pyrochlore scandium disilicate (space group Fd-3m); DFT (r2SCAN) (remark: has imaginary modes; without LO-TO splitting); maximum zone-center phonon frequency (no LO-TO splitting) 879 1/cm
Ta2V3Cu (space group R-3m); hybrid DFT (HSE06) (remark: without LO-TO splitting); maximum zone-center phonon frequency (no LO-TO splitting) 346 1/cm
orthorhombic Ca2IrO3 (space group Immm); DFT (PBEsol) (remark: without LO-TO splitting); maximum zone-center phonon frequency (no LO-TO splitting) 855 1/cm
AlTiPt6 (space group P4/mmm); hybrid DFT (HSE06) (remark: without LO-TO splitting); maximum zone-center phonon frequency (no LO-TO splitting) 270 1/cm
rhombohedral O12SbSc6 (space group R-3); DFT (r2SCAN) (remark: without LO-TO splitting); maximum zone-center phonon frequency (no LO-TO splitting) 730 1/cm
trigonal B2GaP3 (space group P3m1); DFT (r2SCAN) (remark: without LO-TO splitting); maximum zone-center phonon frequency (no LO-TO splitting) 767 1/cm
K2GeClBr3 (space group Immm); MACE-MPA-0 (machine-learned potential) (remark: without LO-TO splitting); maximum zone-center phonon frequency (no LO-TO splitting) 127 1/cm
Pd2In3 (space group P-3m1); HSE03 (remark: without LO-TO splitting); maximum zone-center phonon frequency (no LO-TO splitting) 175 1/cm
monoclinic Ag2Au9Pd (space group C2/m); MACE-MPA-0 (machine-learned potential) (remark: without LO-TO splitting); maximum zone-center phonon frequency (no LO-TO splitting) 141 1/cm
tetragonal Cd2CuGaSe4 (space group I-4), on the lattice of CuCd2GaS4; DFT (r2SCAN) (remark: without LO-TO splitting); maximum zone-center phonon frequency (no LO-TO splitting) 302 1/cm
Ga4AlAsSb4 (space group Cm); DFT (PBEsol) (remark: without LO-TO splitting); maximum zone-center phonon frequency (no LO-TO splitting) 337 1/cm
tetragonal BaNd2O7Sc2 (space group P4_2/mnm); DFT (r2SCAN) (remark: without LO-TO splitting); maximum zone-center phonon frequency (no LO-TO splitting) 711 1/cm
SrNiLiGa (space group R3m); DFT (PBEsol) (remark: without LO-TO splitting); maximum zone-center phonon frequency (no LO-TO splitting) 410 1/cm
rock-salt lead sulfide; DFT (r2SCAN) (remark: without LO-TO splitting); maximum zone-center phonon frequency (no LO-TO splitting) 41 1/cm [expt.: highest zone-centre phonon = 65 cm⁻¹ (at 300 K)]
hexagonal BiSbSc2 (space group P6_3/mmc); BEEF-vdW (remark: without LO-TO splitting); maximum zone-center phonon frequency (no LO-TO splitting) 234 1/cm
monoclinic Rb2S7Sb4 (space group P2_1/c); r²SCAN+rVV10 (remark: without LO-TO splitting); maximum zone-center phonon frequency (no LO-TO splitting) 349 1/cm